Simulation summary

* Tm6SbO12 (R-3): HSE06 (remark: 4f moments left out) max. abs. magnetic moment per O atom (within atomic spheres) 0.17 μB
* thortveitite-type Mn2V2O7: HSE06 max. abs. magnetic moment per Mn atom (within atomic spheres) 4.16 μB, max. abs. magnetic moment per V atom (within atomic spheres) 0.16 μB [measured: Mn2V2O7 (alpha, triclinic, P-1): ordered moment 5.19 μB (single crystal, for Mn, 4 K, single-crystal neutron diffraction refinement)]